Simulation summary

MS2 run on Ge3Si (P-4m2) finished: volume = 22 Å³/atom
r2SCAN meta-GGA run on CdGeBrCl5, two-dimensional crystal finished: electron effective mass = 4.16 m_e
DFT-LDA run on defect chalcopyrite HgAl2Se4 finished: computed smallest direct gap = 1.404 eV
r2SCAN+U run on Cr2F5 (C2/c) finished: density = 3.70 g/cm³, energy above competing phases = 10 meV/atom
r2SCAN meta-GGA run on CaPt5Zn2 (I4/mmm, No. 139) finished: volume = 16 Å³/atom
DFT (PBE) run on LiSrGaP2 (P21/c, No. 14) finished: density = 3.51 g/cm³, energy above competing phases = -53 meV/atom, cohesive energy = 3.40 eV/atom
DFT-LDA run on D022 VAl3 (I4/mmm) finished: mean Fermi velocity = 2.148 10⁵ m/s
r2SCAN meta-GGA run on Ta2RuAg (I4/mmm, No. 139) (remark: without LO-TO splitting) finished: highest zone-center phonon = 209 cm-1
DFT (PBEsol) run on aluminum arsenide, ε_biax = -0.75% in the (001) plane finished: bulk modulus = 74 GPa [experimental value: unstrained AlAs (zincblende, F-43m): bulk modulus 74 GPa]
DFT (PBEsol) run on HfZrSe4 (R-3m, No. 166), ε_biax = +1.5% in the (0001) plane finished: strain normal to the (0001) plane = -0.889 %
r2SCAN+U+rVV10 run on V2WCl7 (C2/m) finished: formation energy = -1.3 eV/atom
r2SCAN meta-GGA run on TiW2Ni2Ir5 (Amm2, No. 38) finished: volume = 14 Å³/atom
GW (G0W0@PBE) run on T2-MgAl2C2 (P-3m1, No. 164), [11-20] axis strained uniaxially by +2% finished: computed band gap = 2.3 eV
SevenNet-l3i5+D3(BJ) (machine-learned potential) run on rhombohedral sodium azide finished: shear modulus (Hill average) = 7.20 GPa, Young's modulus (Hill average) = 20.10 GPa, elastic constant C11 = 39.70 GPa, elastic constant C12 = 16.28 GPa, elastic constant C13 = 25.01 GPa, elastic constant C33 = 115.1 GPa
HSE06 hybrid DFT run on spinel zinc aluminum selenide finished: computed band gap = 2.5 eV [experimental value: ZnAl2Se4 (I-4): band gap 3.52 eV (13 K, optical energy gap)]
r2SCAN meta-GGA run on BaSr2SnS4 (P4/mmm, No. 123) finished: magnetic moment = 0.0 μB/atom